First-principles data

formula & symmetry & lab value & method & linear birefringence & index of refraction (n) \\
\hline
triclinic Bi4O7 & #2 & - & r2SCAN, of the electrons alone, at long wavelengths & 0.122 & 2.481 \\
rhombohedral LiNbF6 & #148 & - & r2SCAN, of the electrons alone, at long wavelengths & 0.005 & 1.518 \\
rhombohedral CsSbF6 & #148 & refractive index = 1.4 (powder, at 589 nm, in the basal plane, grain immersion in white light) & r2SCAN, of the electrons alone, at long wavelengths & 0.013 & 1.449 \\
NaAlSiO4 & P21/c & NaAlSiO4 (carnegieite): size of the birefringence = 0.004 (single crystal, at 589 nm); NaAlSiO4 (nephelite, P63): refractive index = 1.537 (at 589 nm, single value) & r2SCAN, of the electrons alone, at long wavelengths & 0.024 & 1.504 \\
orthorhombic CsAuO2 & #63 & - & HSE06, of the electrons alone, at long wavelengths & 0.565 & 1.779 \\
rhombohedral MgHfF6 & #148 & - & r2SCAN, of the electrons alone, at long wavelengths & 0.004 & 1.444 \\
antifluorite Mg2Ge & #225 & refractive index = 3.9 (at 550 nm, approximate value) & HSE06, of the electrons alone, at long wavelengths & 0.000 & 3.680 \\
CsHfIO6 & P312 & - & r2SCAN, of the electrons alone, at long wavelengths & 0.224 & 1.721 \\